AsO4Rh [I41md]
functional: DFT-r2SCAN
energy of formation: -1.11 eV/atom

GeHfP4Sn2 [Cm]
functional: DFT-PBEsol
energy of formation: -0.04 eV/atom

uranium trisilicide [Pm-3m]
functional: DFT-HSE06
volume: 15.9 Å³/atom
observed: volume 16.44 Å³/atom (diffraction)

Ca2FePt3Si4 [P-4m2]
functional: DFT-r2SCAN
resistivity times mean free path along worst axis: 70.4 ×10⁻¹⁶ Ω m²

Ba3SrTe4 [Cmmm]
functional: r2SCAN+rVV10
gap slope with pressure: -63.1 meV/GPa
calculated gap slope with log volume: 2.10 eV
calculated least direct gap slope with log volume: 2.10 eV
hydrostatic bulk modulus: 33.3 GPa

Li4FeNbO6 [C2]
functional: r2SCAN+U
field gradient Vzz (Fe): 0.78 ×10²¹ V/m²
field gradient's asymmetry (Fe): 0.24
field gradient Vzz (Nb): 1.67 ×10²¹ V/m²
field gradient's asymmetry (Nb): 0.92
quadrupole coupling size (Nb): 13.0 MHz
highest NQR line (Nb): 2.00 MHz

SrIn2As2 [P63/mmc], at 600 K
functional: r2SCAN+rVV10
lattice thermal conductivity (a): 2.8 W/(m K)
lattice thermal conductivity (b): 2.8 W/(m K)
lattice thermal conductivity (c): 2.1 W/(m K)

BaO2Sr [R-3m], point defect Vac_Ba, at the chemical potential limit most favorable to the defect
functional: r2SCAN with HSE06 band edges
formation energy with Fermi level at valence band top (charge 0): 2.81 eV
formation energy with Fermi level at valence band top (charge -1): 3.21 eV
formation energy with Fermi level at valence band top (charge -2): 4.19 eV

GaSnSbO6 [P-31c]
functional: DFT-r2SCAN
nearest neighbours (Ga–O): 1.97 Å
nearest neighbours (Sb–O): 1.98 Å
nearest neighbours (Sn–O): 2.09 Å

Ba2LaS5Sn [Cmc21]
functional: r2SCAN+SOC
remark: The undoped crystal's own electrons and holes change the coefficient by 10 μV/K or more up to 10²¹ per cm³ at 300 K, up to 10²¹ at 600 K and up to 10²¹ at 900 K, and the second set's often at heavier doping and lower temperature too. Those values, of which some even have their sign reversed, hang on the overlap, and on giving electrons and holes the same relaxation time. r2SCAN can close a real gap. HSE06 gives these bands no gap
undoped conductivity over relaxation time (c, 300 K): 2.1 ×10¹⁸ per Ω m s
undoped conductivity over relaxation time (c, 600 K): 2.1 ×10¹⁸ per Ω m s
undoped conductivity over relaxation time (c, 900 K): 2.2 ×10¹⁸ per Ω m s

CuInSeS [I212121]
functional: DFT-r2SCAN
lattice thermal conductivity along a at 300 K by the Boltzmann equation in r2SCAN: 6.46 W/(m K)
lattice thermal conductivity along b at 300 K by the Boltzmann equation in r2SCAN: 6.39 W/(m K)
lattice thermal conductivity along c at 300 K by the Boltzmann equation in r2SCAN: 6.12 W/(m K)
free path beyond which half of the heat is carried at 300 K by the Boltzmann equation in r2SCAN: 191.6 nm
mean lattice thermal conductivity with one isotope of each element at 300 K by the Boltzmann equation in r2SCAN: 6.35 W/(m K)
share of the heat-carrying phonons' scattering that is by four-phonon collisions at 300 K by the Boltzmann equation in r2SCAN: 17.4 %

Co2Hf2NbN5 [C2/m]
functional: DFT-r2SCAN
net moment: 0.00 μB/atom